r²SCAN run on Ti6WIn (space group #166) finished: g(EF) = 0.83 per eV per atom
r²SCAN+rVV10 run on BaAlSbSe4 (space group #11) finished: ⟨q_Bader⟩(Ba) = 1.51 e, ⟨q_Bader⟩(Al) = 2.24 e, ⟨q_Bader⟩(Sb) = 1.07 e, ⟨q_Bader⟩(Se) = -1.20 e
HSE06+D3 run on Cd5Zn(SH)S5Cl (space group #36) finished: net magnetization = 0.00 Bohr magnetons per atom
HSE06 run on KTl2IrCl8 (space group #10) finished: computed energy band gap = 0.00 eV
r²SCAN with spin-orbit coupling run on Bi2Sb2PoSe2 (space group #166) finished: signed inversion gap at the r2SCAN level (positive if normal, negative if inverted) = -1.05 eV
HSE06 run on La2Rh2Zn, (001) film, ~12 Å thick, indexed on the ordered crystal's axes, outermost Rh replaced by Pt finished: computed energy band gap = 0.00 eV
r²SCAN run on Na4RuN3 (space group Cc) finished: zz component of the Ru electric-field-gradient tensor in its principal axis system = -10.0 ×10²¹ V/m², asymmetry parameter of the electric field gradient at Ru = 0.69, magnitude of CQ(Ru) = 111 MHz, highest Ru NQR frequency = 31.0 MHz
r²SCAN run on Y2MoRu5B2 (space group #127) finished: formation energy = -0.43 eV/atom
r²SCAN+rVV10 run on tin(II) oxide (space group #159) finished: average volume per atom = 17.6 Å³ per atom [experimental value: SnO (P4/nmm): volume = 17.48 Å³/atom (diffraction)]
r²SCAN+rVV10 run on ZnGa(CN2)N (space group #26) finished: average volume per atom = 11.5 Å³ per atom
r²SCAN+D3(BJ) run on ScInSeTe2 (space group #166), R-3m atomic arrangement with 33% mixed pairs finished: computed energy band gap = 0.46 eV
r²SCAN run on Ag2Ga2TeS3 (space group C2), (001) surface, ending in Ag over Te, from the bulk band edges finished: surface ionization potential = 5.48 eV
r²SCAN run on BaSb2B2O7 (space group #155), T/K = 300 finished: CV/V = 2.02 MJ/(m³ K)
r²SCAN+U run on Ni2Pt5O12 (space group #10) finished: modulus of rigidity = 48 GPa, Young's modulus E = 121 GPa
r²SCAN run on Zr2Ti2N3 (space group #12), (100) surface plane, top layer half a layer of N, then Zr finished: average surface stress (fxx + fyy)/2 (positive in tension) = -0.2 N/m
r²SCAN+rVV10 run on C16H18ClN3O2 (space group #2) finished: computed energy band gap = 2.27 eV